Computed values

Crystal  Symmetry  Functional  Result  observed
rhombohedral Sr$_{2}$N  R$\bar{3}$m  DFT-r2SCAN  plasma frequency along the a axis 3.1 eV; c-axis plasma frequency 0.96 eV  -
hexagonal ZrTiSbP  P6$_{3}$mc  DFT-r2SCAN  ħω_p 2.3 eV; rms Fermi velocity 0.36 ×10⁶ m/s; ω$_{log}$ 22 meV; Allen–Dynes root-mean-square phonon frequency ω$_{2}$ 27 meV; λ⟨ω²⟩ 100 meV²; energy below which phonons contribute 50% of the EPC constant λ 25 meV  -
rhombohedral Mo$_{3}$S$_{4}$  R$\bar{3}$  DFT-r2SCAN  ħω_p 1.7 eV; rms Fermi velocity 0.18 ×10⁶ m/s; D(E$_{F}$) including both spins 0.61 per eV per atom; electron-phonon coupling parameter λ$_{ep}$ 1.32; transport e-ph coupling strength (λ$_{tr}$) 1.35; phonon energy ħω where cumulative λ$_{tr}$(ω) reaches λ$_{tr}$/2 15 meV  -
Pt5AgP  P4/mmm  PBEsol + SOC  ħω_p 4.4 eV; rms Fermi velocity 0.37 ×10⁶ m/s; D(E$_{F}$) including both spins 0.83 per eV per atom; electron-phonon coupling parameter λ$_{ep}$ 0.48; transport e-ph coupling strength (λ$_{tr}$) 0.47; phonon energy ħω where cumulative λ$_{tr}$(ω) reaches λ$_{tr}$/2 11 meV  -
cubic Pd$_{3}$Ga$_{7}$  Im$\bar{3}$m  DFT-r2SCAN  ħω_p 5.2 eV; rms Fermi velocity 0.94 ×10⁶ m/s; D(E$_{F}$) including both spins 0.20 per eV per atom; electron-phonon coupling parameter λ$_{ep}$ 0.39; transport e-ph coupling strength (λ$_{tr}$) 0.39; phonon energy ħω where cumulative λ$_{tr}$(ω) reaches λ$_{tr}$/2 10 meV  -
cubic ZrB$_{12}$  Fm$\bar{3}$m  DFT-r2SCAN  ħω_p 6.6 eV; rms Fermi velocity 1.18 ×10⁶ m/s; ω$_{log}$ 20 meV; Allen–Dynes root-mean-square phonon frequency ω$_{2}$ 42 meV; λ⟨ω²⟩ 1300 meV²; energy below which phonons contribute 50% of the EPC constant λ 14 meV  plasma energy 5.5 eV (25 K, fit to reflectivity and ellipsometry)
cubic MgNi$_{2}$Sn  Fm$\bar{3}$m  PBEsol + SOC  ħω_p 6.4 eV; rms Fermi velocity 0.68 ×10⁶ m/s; ω$_{log}$ 13 meV; Allen–Dynes root-mean-square phonon frequency ω$_{2}$ 16 meV; λ⟨ω²⟩ 76 meV²; energy below which phonons contribute 50% of the EPC constant λ 13 meV  -
perovskite CaNbO$_{3}$  -  DFT-r2SCAN  ħω_p 4.1 eV; rms Fermi velocity 0.49 ×10⁶ m/s; D(E$_{F}$) including both spins 0.32 per eV per atom; electron-phonon coupling parameter λ$_{ep}$ 0.35; transport e-ph coupling strength (λ$_{tr}$) 0.40; phonon energy ħω where cumulative λ$_{tr}$(ω) reaches λ$_{tr}$/2 37 meV  -
DyOsB2  Pnma  DFT-r2SCAN  ħω_p 1.9 eV; rms Fermi velocity 0.22 ×10⁶ m/s; ω$_{log}$ 24 meV; Allen–Dynes root-mean-square phonon frequency ω$_{2}$ 38 meV; λ⟨ω²⟩ 900 meV²; energy below which phonons contribute 50% of the EPC constant λ 17 meV  -
tetragonal CaPt$_{3}$P  P4/nmm  DFT-r2SCAN  ħω_p 3.7 eV; rms Fermi velocity 0.47 ×10⁶ m/s; ω$_{log}$ 8.7 meV; Allen–Dynes root-mean-square phonon frequency ω$_{2}$ 12 meV; λ⟨ω²⟩ 180 meV²; energy below which phonons contribute 50% of the EPC constant λ 7.5 meV  -
tetragonal Nb$_{4}$NiP  P4/mcc  DFT-r2SCAN  plasma frequency along the a axis 2.6 eV; c-axis plasma frequency 3.6 eV  -
trigonal ErAl$_{2}$Ge$_{2}$  P$\bar{3}$m1  DFT-r2SCAN  ħω_p 5.0 eV; rms Fermi velocity 0.84 ×10⁶ m/s; D(E$_{F}$) including both spins 0.27 per eV per atom; electron-phonon coupling parameter λ$_{ep}$ 0.32; transport e-ph coupling strength (λ$_{tr}$) 0.36; phonon energy ħω where cumulative λ$_{tr}$(ω) reaches λ$_{tr}$/2 14 meV  -
LuNiSi2  Cmcm  DFT-r2SCAN  plasma frequency along the a axis 5.3 eV; plasma frequency along the b axis 4.0 eV; c-axis plasma frequency 5.4 eV  -
tetragonal SrAg$_{2}$Ge$_{2}$  I4/mmm  DFT-r2SCAN  ħω_p 5.3 eV; rms Fermi velocity 0.89 ×10⁶ m/s; ω$_{log}$ 12 meV; Allen–Dynes root-mean-square phonon frequency ω$_{2}$ 15 meV; λ⟨ω²⟩ 79 meV²; energy below which phonons contribute 50% of the EPC constant λ 13 meV  -
MgZn2-type YbMg$_{2}$  -  DFT-r2SCAN  plasma frequency along the a axis 3.7 eV; c-axis plasma frequency 3.6 eV  -
monoclinic BaZn$_{2}$  C2/c  DFT-r2SCAN  ħω_p 3.5 eV; rms Fermi velocity 0.50 ×10⁶ m/s; D(E$_{F}$) including both spins 0.50 per eV per atom; electron-phonon coupling parameter λ$_{ep}$ 0.74; transport e-ph coupling strength (λ$_{tr}$) 0.80; phonon energy ħω where cumulative λ$_{tr}$(ω) reaches λ$_{tr}$/2 6.3 meV  -
rhombohedral Ti$_{2}$Ir$_{3}$In$_{2}$  R$\bar{3}$m  PBEsol + SOC  plasma frequency along the a axis 3.1 eV; c-axis plasma frequency 3.5 eV  -
tetragonal TiPdPtAu  I$\bar{4}$m2  PBEsol + SOC  ħω_p 4.1 eV; rms Fermi velocity 0.51 ×10⁶ m/s; ω$_{log}$ 17 meV; Allen–Dynes root-mean-square phonon frequency ω$_{2}$ 20 meV; λ⟨ω²⟩ 62 meV²; energy below which phonons contribute 50% of the EPC constant λ 19 meV  -
Zr$_{2}$InC MAX phase  -  DFT-r2SCAN  plasma frequency along the a axis 4.5 eV; c-axis plasma frequency 1.8 eV  -
hexagonal HfPdGa  P$\bar{6}$2c  PBEsol + SOC  plasma frequency along the a axis 0.96 eV; c-axis plasma frequency 2.8 eV  -
tetragonal Nb$_{5}$Ni$_{4}$P$_{4}$  I4/m  DFT-r2SCAN  ħω_p 2.4 eV; rms Fermi velocity 0.27 ×10⁶ m/s; D(E$_{F}$) including both spins 0.41 per eV per atom; electron-phonon coupling parameter λ$_{ep}$ 0.28; transport e-ph coupling strength (λ$_{tr}$) 0.29; phonon energy ħω where cumulative λ$_{tr}$(ω) reaches λ$_{tr}$/2 22 meV  -
tau-MnAl  P4/mmm  DFT-PBEsol  Drude plasma frequency for carriers of each spin separately 3.0 eV; Fermi-level DOS for each spin direction 0.23 per eV per atom; electron–phonon coupling constant λ for each spin channel 0.27; λ$_{tr}$ (each spin) 0.29  -
tetragonal Sc$_{2}$Ni$_{2}$In  P4/mbm  DFT-r2SCAN  ħω_p 3.4 eV; rms Fermi velocity 0.41 ×10⁶ m/s; ω$_{log}$ 16 meV; Allen–Dynes root-mean-square phonon frequency ω$_{2}$ 19 meV; λ⟨ω²⟩ 98 meV²; energy below which phonons contribute 50% of the EPC constant λ 15 meV  -
hexagonal Ti$_{2}$Ge  P$\bar{6}$2m  DFT-r2SCAN  plasma frequency along the a axis 1.6 eV; c-axis plasma frequency 4.0 eV  -